First-principles data

When rhombohedral chromium(III) oxide in R-3c is calculated with DFT (r2SCAN), the elastic stiffness constant C33 is 358 GPa, the elastic stiffness constant C44 is 157 GPa and the elastic stiffness constant C66 is 107 GPa. Measurements on it find a C33 of 362 GPa (eskolaite, 298 K) and a C44 of 159 GPa (single crystal). We ran DFT (r2SCAN) on ilmenite-type cadmium metagermanate and found that its formation energy is -1.63 eV atom⁻¹. We ran DFT (r2SCAN) on LaYSeS in R3m (remark: metallic, and in good metals electrons carry most of the heat) and found that its electronic part of the thermal conductivity at 300 K derived from the electrical resistivity via the W–F law is 22 W/mK, its B/G ratio is 2.00, its longitudinal elastic wave velocity (v_l) is 4.89 km/s, its transverse wave speed c_T is 2.68 km/s, its mean acoustic wave velocity is 2.99 km/s, its Debye temperature is 305 K and its minimum lattice thermal conductivity is 0.67 W/mK. When Nb2VPt in P42/mmc is calculated with DFT (r2SCAN), the N(E_F) including spin-orbit coupling is 0.92 per eV per atom and the spin-orbit-corrected cohesive energy E_coh is 6.07 eV atom⁻¹. We ran DFT (r2SCAN) on rutile germania and found that its a is 4.411 Å, its length of lattice vector c is 2.870 Å, its calculated density is 6.223 g/cc and its mean nearest-neighbor separation is 1.877 Å. When it is measured, a = 4.4, c = 2.9 Å (tetragonal) and the density is 6.239 g/cm³ (α, tetragonal, 293 K). When Fm-3m Al(110) on P21/c Pb2O3(100) is calculated with r2SCAN+rVV10 (remark: this method failed a lab check: work of separation), the work of separation is 2.19 J/m2. When monoclinic Al2Mo2Nb2ReV in C2 is calculated with DFT (r2SCAN), the shear elastic modulus is 114 GPa and the modulus of elasticity in tension is 291 GPa. We ran r2SCAN+rVV10 on cobalt substituting for platinum (Co_Pt) (site 1 of 3) in orthorhombic AsGa3Pt4Sr2 in C222 (substitution level 1/12) and found that its spin polarization ratio near the Fermi energy is -2.29 %, its total magnetic moment per cell is 1.513 Bohr magnetons and its largest single-site spin moment (m_max) is 1.645 Bohr magnetons.